Simulation summary

compound	space group	case	functional	remark	result	expt.
Co₂SrGe₂	I4/mmm	-	r2SCAN meta-GGA	-	NN Co–Ge separation 2.36 angstrom; NN Sr–Ge separation 3.26 angstrom	-
Al₄PtIr₃Y₂	P4̄m2	-	r2SCAN meta-GGA	-	Y 4d orbital occupancy per atom 1.9; EF-referenced center of mass of the occupied Y 4d partial DOS -2.94 eV; Ir 5d orbital occupancy per atom 8.3; EF-referenced center of mass of the occupied Ir 5d partial DOS -2.92 eV; Pt 5d orbital occupancy per atom 9.0; EF-referenced center of mass of the occupied Pt 5d partial DOS -4.21 eV	-
Ga₂AuAgTe₄	I4̄	hole transport	HSE06 + spin-orbit coupling	-	thermoelectric power (TEP) at 300 K with doping of 1e+18 per cubic centimetre 349 uV/K; thermoelectric power (TEP) at 300 K with doping of 1e+19 per cubic centimetre 189 uV/K; thermoelectric power (TEP) at 300 K with doping of 1e+20 per cubic centimetre 81 uV/K; thermoelectric power (TEP) at 300 K with doping of 1e+21 per cubic centimetre 28 uV/K	-
ordered Mg₀.₅Zn₀.₅Te	P4̄m2	Li dopant on a Zn site (Li(Zn)), optimal growth conditions for forming the defect	r2SCAN+rVV10 with HSE06 band edges	further charges may be stable	defect formation energy with EF halfway between the VBM and CBM 0.02 eV	-
manganese tetraboride	Pnnm	-	r2SCAN meta-GGA	-	shear modulus μ 263 GPa; Young's modulus of elasticity 601 GPa; negative ratio of transverse to axial strain 0.14; D_calc 4.53 g cm⁻³; bulk modulus 273 GPa; AU 0.24	MnB4 (C2/m): density = 4.45 g/cm³ (X-ray density); MnB4 (monoclinic, Peierls-distorted, P21/c): bulk modulus = 254 GPa (synchrotron powder X-ray diffraction in diamond anvil cell)
ZrNb3Ta2Au4	Amm2	-	PET-MAD-S 1.6 (machine-learned potential)	-	mean atomic volume 18.1 Å3/atom	-
NiFeZr₄	I422	-	HSE06 hybrid DFT	-	mean atomic volume 18.6 Å3/atom	-
Ni₅HfSc₄	P4/mmm	-	r2SCAN meta-GGA	-	density of states at the Fermi level with spin-orbit coupling 0.69 per eV per atom; spin-orbit-corrected cohesive energy E_coh 4.95 eV/atom	-
lithium antimony hexafluoride	R3̄	-	r2SCAN meta-GGA	-	computed spin-orbit-corrected direct band-gap energy 6.25 eV	-
MnGaIrO6	C2/c	-	r2SCAN+U	-	average phonon frequency of the Mn atoms 245 1/cm; average phonon frequency of the Ga atoms 221 1/cm; average phonon frequency of the Ir atoms 204 1/cm; average phonon frequency of the O atoms 467 1/cm	-
InCu₄Sc₅	P4/mmm	-	r2SCAN meta-GGA	-	elastic modulus c11 135 GPa; elastic modulus c12 64.1 GPa; elastic modulus c13 71.3 GPa; elastic modulus c33 128 GPa; elastic modulus c44 57.9 GPa; elastic modulus c66 53.2 GPa	-
Rb6InBi3	P21/m	-	r2SCAN+rVV10	-	energy above the convex hull 0.0 meV/atom; cohesive energy Ec 2.03 eV/atom; D_calc 4.80 g cm⁻³; SOC-corrected formation energy -0.509 eV/atom	-